Computed values

Experiment gives BeO (P63mc) a volume of 6.90 Å³/atom (diffraction). According to r2SCAN, wurtzite BeO (P6₃mc) has a volume of 6.8 A^3/atom.

At the rigid-ion Morse (force field) level, MgZn3O4 (P-43m) shows a volume of 11.8 A^3/atom.

At the r²SCAN+rVV10 level, Ru₂Br₃Cl₁₂ (P1̄) shows a volume of 27.9 A^3/atom.

According to r²SCAN+rVV10, Cs₂Rb₂BiH (Cmc2₁) has a volume of 42.7 A^3/atom.